crystal	symmetry	lab value	functional	remark	result
gamma-TaNO	-	smallest direct gap 2.59 eV (powder, optical)	HSE	-	calculated smallest direct gap 3.620 eV
Pr<sub>2</sub>Ni<sub>2</sub>Sn	Immm, No. 71	-	r²SCAN	-	interband ε2 (3 eV) 12; interband ε2 (5 eV) 7.8
Ca<sub>3</sub>PbCl<sub>8</sub>	R-3m, No. 166	-	r²SCAN+rVV10 shifted to the HSE06 gap	-	refractive index at long wavelengths 1.78; electronic permittivity 3.18; refractive index at 589 nm 1.82; birefringence at long wavelengths 0.068; birefringence at 589 nm 0.073; Abbe number 32
ScInAl<sub>2</sub>O<sub>6</sub>	P-3m1, No. 164	-	LAK	doubtful: it includes the strain energy of another functional's geometry	formation energy -3.1 eV per atom